{"formula": "magnesium metagermanate", "sg": "P21/m", "xc": "r2SCAN+D3(BJ)", "cell volume per atom [Å3/atom]": 11.8, "experimental value": "MgGeO3 (C2/c): volume = 10.88 Å³/atom (293 K, diffraction)"}
{"formula": "Ag2SbCl8", "sg": "C2/m", "xc": "r2SCAN+rVV10", "T_vis of a 10 nm film [%]": 85, "width of the hyperbolic region [eV]": 0.34, "mean interband ε″ (800–2500 nm)": 4.5}
{"formula": "Ca8RhBi2", "sg": "C2/m", "xc": "r²SCAN", "N(E_F) with SOC [per eV per atom]": 0.39}
{"formula": "Hf2CSn MAX phase", "xc": "GGA-PBEsol", "softest optical mode frequency at q = 0 (negative if unstable) [cm-1]": 53.37}